First-principles data

formula & space group & system & theory & remark & result & lab value \\
\hline
Ca₃SiO & Imma & V_Ca⁰, at (0.25, 0.52, 0.25), Wyckoff 8g, in the Ca-rich regime & r2SCAN meta-GGA & - & energy of formation 1.43 eV & - \\
VCl3 & C2/m & - & rVV10 & - & cell volume per atom 22.4 Å³/atom & VCl3 (R-3): volume = 22.62 Å³/atom (diffraction) \\
FeAl₁₅C₁₂ & R3m & - & r2SCAN meta-GGA & - & shear modulus of elasticity 115 GPa; modulus of elasticity in tension 281 GPa & - \\
C10H22Cl4Se2Sn & C2/c & at 1 GPa & r2SCAN+D3(BJ) & - & cell volume per atom 10.5 Å³/atom & C10H22Cl4Se2Sn (C2/c) at ambient pressure: volume = 11.67 Å³/atom (120 K, diffraction) \\
Ti2Pt2In & - & (100) film, about 7 Å thick (on the ordered crystal's own axes), with Cu for the outermost Pt & DFT (PBEsol) & - & mean NN distance 2.573 Å; vertical distance between the top and bottom atoms 5.504 Å; shortest interatomic distance between a substituted site and the remainder of the film 2.596 Å & - \\
Hf2N2S & Immm & Nb on Hf's site & HSE06 hybrid DFT & further charges may be stable & (+/0) defect level above the top of the valence band 2.04 eV; (+/0) defect level below the bottom of the conduction band 1.16 eV; (0/−) defect level above the top of the valence band 2.42 eV; (0/−) defect level below the bottom of the conduction band 0.78 eV; (−/3−) defect level above the top of the valence band 3.16 eV; (−/3−) defect level below the bottom of the conduction band 0.05 eV & - \\
BaZrN2 & P4/nmm & La on Ba's site & r2SCAN with HSE06 band edges & further charges may be stable & (+/0) defect level below the bottom of the conduction band 0.00 eV & - \\
RbGeCl5 & Imm2 & - & r2SCAN with spin–orbit coupling & - & SOC-corrected r2SCAN band gap 3.17 eV & - \\